formula	symmetry	case	functional	result	experiment
Bi4CoRh3Te4	R3	temperature: 600, bands: hse06, carriers: holes, doping: 19	strained cells' stresses (r²SCAN+rVV10)	longitudinal elastic modulus (AMSET input) 188 GPa	-
C12H8Cl2N2	P21/c, no. 14	-	r²SCAN+rVV10	hole effective mass along the c axis 45 m_0	-
RuMgSbO6	P42nm, no. 102	temperature: 600 K	r2SCAN meta-GGA	ω at 50% κ_ph accumulation 80 1/cm; ω at 90% κ_ph accumulation 193 1/cm	-
antifluorite potassium hexachloropalladate	-	-	r2SCAN meta-GGA	energy above the convex hull 0.0 meV per atom; cohesive energy 2.91 eV/atom; mass density 2.84 g/cm^3	-
Cu3Ta	Pmmn, no. 59	-	MACE-MPA-0 (machine-learned potential)	bulk modulus K 182 GPa	-
NbSn2S6	C2/m	+1.5% uniaxial strain along [001]	rev-vdW-DF2	N(E) within ~0.2 eV of E_F 0.224 states/eV per atom; E(ε) − E(0) 0.428 meV per atom; axial stress under uniaxial loading (tensile positive) 0.507 GPa	-
cubic tungstic oxide	-	conduction electrons	HSE06 + spin-orbit coupling	thermopower at 900 K for a doping level of 1e+18 cm⁻³ -647 μV/K; thermopower at 900 K for a doping level of 1e+19 cm⁻³ -451 μV/K; thermopower at 900 K for a doping level of 1e+20 cm⁻³ -267 μV/K; thermopower at 900 K for a doping level of 1e+21 cm⁻³ -106 μV/K	-
spinel cadmium selenochromite	-	-	rev-vdW-DF2	lattice constant a 10.787 angstrom	a = 10.731 Å (diffraction)
MnCoSe2	P-4m2, no. 115	temperature: 300 K	r²SCAN+rVV10	median group speed of heat-carrying modes in the direction of poorest heat conduction 0.99 km/s; median relaxation time τ of the heat carriers in the most thermally resistive direction 26 ps	-
La2PtAg	P21/m	-	r2SCAN meta-GGA	plasma frequency ω_p 3.85 eV; √⟨v_F²⟩ 4.21 ×10⁵ m/s; ρ_0λ product 15.0 ×10⁻¹⁶ Ω m²; smallest intraband plasma frequency 3.38 eV; maximum plasma frequency 4.36 eV; product of resistivity and electron mean free path along the most favourable axis 12.4 ×10⁻¹⁶ Ω m²	-
ZnMgCs2As2	Ibam, no. 72	-	r²SCAN+rVV10	conduction-band effective mass 0.35 m_0	-
pentatitanium trisilicide (0001) on a Pt2Ge (10-10) substrate	-	-	r²SCAN+rVV10	ideal work of separation (W_sep) 4.87 J/m²; shortest nearest-neighbor distance across the interface 2.38 angstrom; interfacial contact potential -2.24 eV	-
MgCuInTe3	Cm	(010) surface, 8.9 Å film	DFT-LDA	surface electron affinity (EA) 4.1 eV	-
Bi2Pd3As2	P21/c, no. 14	-	r2SCAN meta-GGA	As quadrupolar coupling constant C_Q (absolute value) 90.6 MHz; frequency of the uppermost As NQR line 46.6 MHz	-
Ti2Pd2NiCuZn2	P-4m2	-	PET-OMat-S (machine-learned potential)	lowest Γ-point phonon frequency excluding acoustic modes (imaginary reported as negative) 24.86 1/cm	-
PdTa6Te	Cmcm, no. 63	-	GGA-PBEsol	bulk modulus K 155 GPa	-